crystal  space group  system  functional  remark  result  experiment
zinc-blende InP  F-43m  -0.75% uniaxial strain along [001]  PET-MAD-S 1.6 (machine-learned potential)  -  V/N 26 Å³ per atom  unstrained InP (F-43m): volume = 25.03 Å³/atom (diffraction)
NbHf₅  Cm, No. 8  -  PET-OMAD-S (machine-learned potential)  -  V/N 21 Å³ per atom  -
magnesium orthostannate  R3m, No. 160  -  r²SCAN  -  hole effective mass in the heaviest direction 5.57 m_e; energy separation between the highest and second-highest valence bands at the VBM k-point 0.00 eV; minimum energy separation to the next conduction band for states near the CBM 3.15 eV; minimum energy spacing between the highest and second-highest valence bands near the band edge 0.00 eV  -
rock-salt PbTe  Fm-3m  +0.75% biaxial strain in the (001) plane  GGA-PBEsol  -  density ρ 8.197 g/cm^3; average nearest-neighbour interatomic distance 3.220 Å; minimum first-shell distance around Te 3.220 Å; longest Te–X distance (X = first-shell neighbor) 3.245 Å; εzz (z normal to the (001) plane) -0.047 %  unstrained PbTe (Fm-3m): density = 8.2379 g/cm³ (single crystal, 303.2 K)
CuNi  I4₁/amd, No. 141  -  r²SCAN  doubtful  mean density of states in a window of roughly ±0.2 eV centred on EF 1.048 states/eV per atom  -
Bi₆BaK  Fm-3m, No. 225  -  r²SCAN  -  calculated band gap 0.0 eV  -
AlAcO₃  Pm-3m, No. 221  -  HSE  -  calculated Eg^dir 5.59 eV  -
Na2LiVO4  Pc  -  HSE  -  calculated band gap 5.7 eV  -
BaLaMgRuO6  Pc  -  r²SCAN  -  maximum atomic magnetic moment μ_max 1.53 Bohr magnetons; magnetisation μ0M 0.00 T; energy gain of the FM state over the most stable alternative spin configuration -31 meV per magnetic atom  -
Rb2NiVCl6  Fm-3m  -  r2SCAN+rVV10  -  magnetization M 0.5 Bohr magnetons per atom  -
Zn2Pt3O8  P-1  -  r²SCAN  -  density ρ 9.19 g/cm^3; signed distance to the hull of all other phases (positive above) 32 meV per atom; cohesive energy 4.21 eV per atom  -
LuPd2CdSb2  P-4m2  -  GGA-PBEsol  -  density ρ 9.39 g/cm^3; density of states at the Fermi energy 0.34 per eV per atom  -